Computed values

| compound | symmetry | system | theory | result | measured |
|---|---|---|---|---|---|
| rhombohedral Bi₂Se₂S | R3m, No. 160 | vacant bismuth site (Va(Bi)), at (0, 0, 0.2) on Wyckoff site 3a, growth optimized to form this defect | r2SCAN+rVV10 with HSE06 band edges | defect formation energy E^f for a mid-gap Fermi level 1.06 eV | - |
| orthorhombic AlFe | Imma, No. 74 | ε_biax = +2% in the (001) plane | PBEsol+DMFT | computed VBM–CBM gap 0.00 eV | unstrained AlFe (Pm-3m): band gap 0 eV (metallic, no gap) |
| Rb2Sn2O3 | R-3m | - | HSE06+SOC | intrinsic Seebeck coefficient at 900 K with DOS scattering 602 μV/K | - |
| PrMg2Cu9 | P63/mmc | - | DFT (r2SCAN) | zz component of the Mg electric-field-gradient tensor in its principal axis system -0.03 ×10²¹ V/m² | - |
| orthorhombic S₂Br₂ | Aea2, No. 41 | - | DD-r2SCANH with spin-orbit coupling | Eg^dir − Eg (DD-r2SCANH) 0.19 eV | - |
| hexagonal CuLa₃SiSe₇ | P6₃, No. 173 | - | DFT (r2SCAN) | hole effective mass in the Fröhlich model 1.1 m_e; me* (Fröhlich model) 0.76 m_e | - |
| tetragonal Ga₄Ti₂Y | I4/mmm, No. 139 | - | DFT (r2SCAN) | incompressibility 102 GPa | - |
| orthorhombic Al₂In₃B₃P₈ | P222, No. 16 | (010)-plane biaxial strain: +2%, cell clamped out of plane | DFT (PBEsol) | directionally averaged hole effective mass (harmonic mean) 0.240 m_e; strain energy 9.641 meV/atom; mean in-plane stress σ∥ (positive = tensile) 4.141 GPa | - |
| CrSn3Se6 | R3 | (0001) surface, ending in Sn over 3 Se | r2SCAN+rVV10 | work function 5.11 eV | - |
| orthorhombic Sn₅Cu₆Yb₃ | Immm, No. 71 | - | DFT (r2SCAN) | elastic tensor component C11 154 GPa; elastic tensor component C12 53.0 GPa; elastic tensor component C13 56.2 GPa; elastic tensor component C22 122 GPa; elastic tensor component C23 60.3 GPa; elastic tensor component C33 117 GPa | - |
| tetragonal Al₂AgFe | P4/mmm, No. 123 | - | DFT (r2SCAN) | unscreened Drude plasma frequency ħω_p 4.87 eV; minimum Drude plasma frequency over polarization directions 3.54 eV; first (lowest) plasmon energy 17.12 eV; plasmonic figure of merit −ε′/ε″ at 633 nm 0.13; fraction of incident sunlight absorbed by an opaque specimen 45 %; visible transmittance T_vis at a film thickness of 10 nm 30 % | - |
| Mn2SnO4 | Pbam | - | r2SCAN+U | E above hull 8 meV/atom; crystallographic density Dx 6.02 g/cm³; ΔHf (incl. SOC) -1.978 eV/atom | - |
| cubic FeCrSb | F4̄3m, No. 216 | - | DFT (r2SCAN) | reflectivity (450 nm) 47 %; reflectivity (550 nm) 42 %; reflectivity (633 nm) 41 %; reflectivity (650 nm) 40 % | - |
| monoclinic YbLi₂GeO₂S₂ | C2, No. 5 | - | DFT (r2SCAN) | average electron effective mass 0.44 m_e | - |
| CuAlₓGa₁₋ₓTe₂ (x = 0.625) | I4̄2d, No. 122 | chemically disordered alloy | r2SCAN+rVV10 | alloy formation energy relative to the end members 0.5 meV/atom; ΔH_mix/[x(1 − x)] 0.008 eV per shared site; crystallographic density Dx 5.57 g/cm³; excess volume over the linear Vegard interpolation between end members 0.0 % | - |
| hexagonal Pr₂O₃ | - | - | vdW-DF-cx | enthalpy of formation -3.41 eV/atom | formation enthalpy -3.751 eV/atom (hexagonal, 298 K) |